Computed values

Measurements on P2Pd2Sr (I4/mmm) find a Sommerfeld coefficient of 6.15 mJ/(mol K²) (by low-temperature heat capacity, on a single crystal). Within r2SCAN meta-GGA, P₂Pd₂Sr (space group No. 123) is found to have an energy above the ground-state hull of 27 meV/atom, a cohesive energy per atom of 4.24 eV/atom, a density of states at the Fermi level of 0.33 per eV per atom, a bare Sommerfeld coefficient of 3.90 mJ/(mol K²) and a calculated density of 6.73 g cm⁻³.
Within r2SCAN meta-GGA, Ga₅Ru₆Sb (space group No. 71) is found to have an energy above the ground-state hull of 25 meV/atom, a cohesive energy per atom of 4.83 eV/atom, a density of states at the Fermi level of 0.66 per eV per atom, a bare Sommerfeld coefficient of 18.6 mJ/(mol K²), a calculated density of 10.66 g cm⁻³ and a heat of formation with spin-orbit effects included of -0.282 eV/atom.
Co₉MoTa₂ (space group No. 123) was studied in r2SCAN meta-GGA, where its energy above the ground-state hull equals 80 meV/atom, its cohesive energy per atom equals 5.33 eV/atom, its density of states at the Fermi level equals 0.48 per eV per atom, its bare Sommerfeld coefficient equals 13.4 mJ/(mol K²), its calculated density equals 11.74 g cm⁻³ and its heat of formation with spin-orbit effects included equals 0.001 eV/atom.
Within r2SCAN meta-GGA, Ag₃Ba₂Sn (space group No. 69) is found to have an energy above the ground-state hull of 48 meV/atom, a cohesive energy per atom of 3.05 eV/atom, a density of states at the Fermi level of 0.48 per eV per atom, a bare Sommerfeld coefficient of 6.78 mJ/(mol K²), a calculated density of 6.30 g cm⁻³ and a heat of formation with spin-orbit effects included of -0.390 eV/atom.
Ba₂RhZn₄ (space group No. 139) was studied in r2SCAN meta-GGA, where its energy above the ground-state hull equals 85 meV/atom, its cohesive energy per atom equals 2.45 eV/atom, its density of states at the Fermi level equals 0.63 per eV per atom, its bare Sommerfeld coefficient equals 10.29 mJ/(mol K²) and its calculated density equals 5.30 g cm⁻³.
Within r2SCAN meta-GGA, MnNbTa₄ (space group No. 123) is found to have an energy above the ground-state hull of 46 meV/atom, a cohesive energy per atom of 6.92 eV/atom, a density of states at the Fermi level of 0.82 per eV per atom, a bare Sommerfeld coefficient of 11.52 mJ/(mol K²), a calculated density of 14.42 g cm⁻³ and a heat of formation with spin-orbit effects included of -0.010 eV/atom.
Sr3Zn9In2 (space group Immm) was studied in r2SCAN meta-GGA, where its energy above the ground-state hull equals 90 meV/atom, its cohesive energy per atom equals 1.92 eV/atom, its density of states at the Fermi level equals 0.45 per eV per atom, its bare Sommerfeld coefficient equals 14.8 mJ/(mol K²) and its calculated density equals 6.07 g cm⁻³.
Co₄Ga₉La₁₁ (space group No. 65) was studied in r2SCAN meta-GGA, where its energy above the ground-state hull equals 92 meV/atom, its cohesive energy per atom equals 4.09 eV/atom, its density of states at the Fermi level equals 0.66 per eV per atom, its bare Sommerfeld coefficient equals 37.4 mJ/(mol K²) and its calculated density equals 6.88 g cm⁻³.
Within r2SCAN meta-GGA, Mg₆Ni₂Rh (space group No. 71) is found to have an energy above the ground-state hull of 41 meV/atom, a cohesive energy per atom of 2.97 eV/atom, a density of states at the Fermi level of 0.46 per eV per atom, a bare Sommerfeld coefficient of 9.63 mJ/(mol K²) and a calculated density of 3.99 g cm⁻³.
LaMn₂Pt₃ (space group No. 191) was studied in r2SCAN meta-GGA, where its energy above the ground-state hull equals 81 meV/atom, its cohesive energy per atom equals 5.42 eV/atom, its density of states at the Fermi level equals 0.42 per eV per atom, its bare Sommerfeld coefficient equals 5.88 mJ/(mol K²), its calculated density equals 12.45 g cm⁻³ and its heat of formation with spin-orbit effects included equals -0.835 eV/atom.
C₂Y₃ (space group No. 166) was studied in r2SCAN+rVV10, where its energy above the ground-state hull equals 21 meV/atom, its cohesive energy per atom equals 6.12 eV/atom, its density of states at the Fermi level equals 0.27 per eV per atom, its bare Sommerfeld coefficient equals 3.20 mJ/(mol K²) and its calculated density equals 4.55 g cm⁻³.
InLaRu (space group No. 12) was studied in r2SCAN meta-GGA, where its energy above the ground-state hull equals 9 meV/atom, its cohesive energy per atom equals 4.69 eV/atom, its density of states at the Fermi level equals 0.63 per eV per atom, its bare Sommerfeld coefficient equals 4.47 mJ/(mol K²) and its calculated density equals 8.22 g cm⁻³.
Within r2SCAN meta-GGA, Au₂SbY₅ (space group No. 140) is found to have an energy above the ground-state hull of 7 meV/atom, a cohesive energy per atom of 4.62 eV/atom, a density of states at the Fermi level of 0.83 per eV per atom, a bare Sommerfeld coefficient of 15.60 mJ/(mol K²), a calculated density of 7.50 g cm⁻³ and a heat of formation with spin-orbit effects included of -0.902 eV/atom.
Within r2SCAN meta-GGA, InS₄Sc₆ (space group No. 63) is found to have an energy above the ground-state hull of 0.0 meV/atom, a cohesive energy per atom of 5.17 eV/atom, a density of states at the Fermi level of 0.53 per eV per atom, a bare Sommerfeld coefficient of 13.8 mJ/(mol K²) and a calculated density of 3.98 g cm⁻³.
Na₃Pu₃RhS₈ (space group No. 166) was studied in r2SCAN meta-GGA, where its energy above the ground-state hull equals 48 meV/atom, its cohesive energy per atom equals 4.42 eV/atom, its density of states at the Fermi level equals 0.50 per eV per atom, its bare Sommerfeld coefficient equals 17.7 mJ/(mol K²), its calculated density equals 5.43 g cm⁻³ and its heat of formation with spin-orbit effects included equals -1.613 eV/atom.
AlCu₂Ni₅ (space group No. 139) was studied in r2SCAN meta-GGA, where its energy above the ground-state hull equals 33 meV/atom, its cohesive energy per atom equals 4.51 eV/atom, its density of states at the Fermi level equals 0.56 per eV per atom, its bare Sommerfeld coefficient equals 10.48 mJ/(mol K²) and its calculated density equals 8.49 g cm⁻³.
Within r2SCAN+rVV10, K₃NpS₆Tl₂ (space group No. 12) is found to have an energy above the ground-state hull of 70 meV/atom, a cohesive energy per atom of 3.71 eV/atom, a density of states at the Fermi level of 0.43 per eV per atom, a bare Sommerfeld coefficient of 12.0 mJ/(mol K²), a calculated density of 5.08 g cm⁻³ and a heat of formation with spin-orbit effects included of -1.122 eV/atom.
In experiments on AlGeLa (I41md), the Sommerfeld coefficient is 0.93 mJ/(mol K²) (below 10 K, from the heat capacity, on a single crystal). Within r2SCAN meta-GGA, AlGeLa (space group No. 187) is found to have an energy above the ground-state hull of 15 meV/atom, a cohesive energy per atom of 4.59 eV/atom, a density of states at the Fermi level of 0.20 per eV per atom, a bare Sommerfeld coefficient of 1.44 mJ/(mol K²) and a calculated density of 5.58 g cm⁻³.
Within r2SCAN meta-GGA, Nb₃Pt₂Rh₃ (space group No. 47) is found to have an energy above the ground-state hull of 33 meV/atom, a cohesive energy per atom of 6.49 eV/atom, a density of states at the Fermi level of 0.57 per eV per atom, a bare Sommerfeld coefficient of 10.80 mJ/(mol K²), a calculated density of 13.2 g cm⁻³ and a heat of formation with spin-orbit effects included of -0.611 eV/atom.
AuPd₂Pt₄ (space group No. 12) was studied in r2SCAN meta-GGA, where its energy above the ground-state hull equals 40 meV/atom, its cohesive energy per atom equals 4.92 eV/atom, its density of states at the Fermi level equals 1.53 per eV per atom, its bare Sommerfeld coefficient equals 25.27 mJ/(mol K²), its calculated density equals 18.27 g cm⁻³ and its heat of formation with spin-orbit effects included equals -0.021 eV/atom.
BiIn₅Mg₂ (space group No. 55) was studied in r2SCAN meta-GGA, where its energy above the ground-state hull equals 86 meV/atom, its cohesive energy per atom equals 2.25 eV/atom, its density of states at the Fermi level equals 0.43 per eV per atom, its bare Sommerfeld coefficient equals 8.16 mJ/(mol K²), its calculated density equals 6.79 g cm⁻³ and its heat of formation with spin-orbit effects included equals -0.032 eV/atom.
Within r2SCAN+rVV10, AuBaBi₂ (space group No. 63) is found to have an energy above the ground-state hull of 58 meV/atom, a cohesive energy per atom of 3.41 eV/atom, a density of states at the Fermi level of 0.38 per eV per atom, a bare Sommerfeld coefficient of 3.60 mJ/(mol K²), a calculated density of 9.67 g cm⁻³ and a heat of formation with spin-orbit effects included of -0.615 eV/atom.
Ba₂GaTe₄ (space group No. 11) was studied in r2SCAN+rVV10, where its energy above the ground-state hull equals 20 meV/atom, its cohesive energy per atom equals 3.86 eV/atom, its density of states at the Fermi level equals 0.07 per eV per atom, its bare Sommerfeld coefficient equals 1.19 mJ/(mol K²), its calculated density equals 5.58 g cm⁻³ and its heat of formation with spin-orbit effects included equals -1.353 eV/atom.
Within r2SCAN meta-GGA, IrLaY (space group No. 12) is found to have an energy above the ground-state hull of 45 meV/atom, a cohesive energy per atom of 5.74 eV/atom, a density of states at the Fermi level of 1.05 per eV per atom, a bare Sommerfeld coefficient of 7.41 mJ/(mol K²), a calculated density of 8.65 g cm⁻³ and a heat of formation with spin-orbit effects included of -0.671 eV/atom.
CrEu₂O₃ (space group No. 71) was studied in r2SCAN+U, where its energy above the ground-state hull equals 45 meV/atom, its density of states at the Fermi level equals 0.68 per eV per atom, its bare Sommerfeld coefficient equals 9.60 mJ/(mol K²) and its calculated density equals 7.89 g cm⁻³.
Within r2SCAN meta-GGA, MgNbZn₂ (space group No. 123) is found to have an energy above the ground-state hull of 79 meV/atom, a cohesive energy per atom of 2.87 eV/atom, a density of states at the Fermi level of 0.27 per eV per atom, a bare Sommerfeld coefficient of 2.56 mJ/(mol K²) and a calculated density of 6.34 g cm⁻³.
Co₂IrW (space group No. 63) was studied in r2SCAN meta-GGA, where its energy above the ground-state hull equals 51 meV/atom, its cohesive energy per atom equals 6.24 eV/atom, its density of states at the Fermi level equals 0.48 per eV per atom, its bare Sommerfeld coefficient equals 4.56 mJ/(mol K²), its calculated density equals 16.25 g cm⁻³ and its heat of formation with spin-orbit effects included equals -0.098 eV/atom.
LaYPd4Ga2 (space group Pmc21) was studied in r2SCAN meta-GGA, where its energy above the ground-state hull equals 5 meV/atom, its cohesive energy per atom equals 4.67 eV/atom, its density of states at the Fermi level equals 0.41 per eV per atom, its bare Sommerfeld coefficient equals 7.76 mJ/(mol K²) and its calculated density equals 8.65 g cm⁻³.
In the lab, FeO3Sr (Pm-3m) shows a density of 5.488 g/cm³ (perovskite, from unit-cell volume). Within r2SCAN meta-GGA, cubic perovskite FeO₃Sr is found to have an energy above the ground-state hull of 0.0 meV/atom, a cohesive energy per atom of 5.28 eV/atom, a density of states at the Fermi level of 0.17 per eV per atom, a bare Sommerfeld coefficient of 2.00 mJ/(mol K²) and a calculated density of 5.66 g cm⁻³.
Hf3Ta2Ga3 (space group P63/mcm) was studied in r2SCAN meta-GGA, where its energy above the ground-state hull equals 0.0 meV/atom, its cohesive energy per atom equals 5.95 eV/atom, its density of states at the Fermi level equals 0.35 per eV per atom, its bare Sommerfeld coefficient equals 6.56 mJ/(mol K²), its calculated density equals 12.58 g cm⁻³ and its heat of formation with spin-orbit effects included equals -0.508 eV/atom.
Within r2SCAN meta-GGA, Pd₅Se₄ (space group No. 14) is found to have an energy above the ground-state hull of 31 meV/atom, a cohesive energy per atom of 3.73 eV/atom, a density of states at the Fermi level of 0.39 per eV per atom, a bare Sommerfeld coefficient of 8.19 mJ/(mol K²) and a calculated density of 8.32 g cm⁻³.
Li2CoZnH6 (space group P-3m1) was studied in r2SCAN meta-GGA, where its energy above the ground-state hull equals 71 meV/atom, its cohesive energy per atom equals 2.53 eV/atom, its density of states at the Fermi level equals 0.11 per eV per atom, its bare Sommerfeld coefficient equals 2.6 mJ/(mol K²) and its calculated density equals 2.84 g cm⁻³.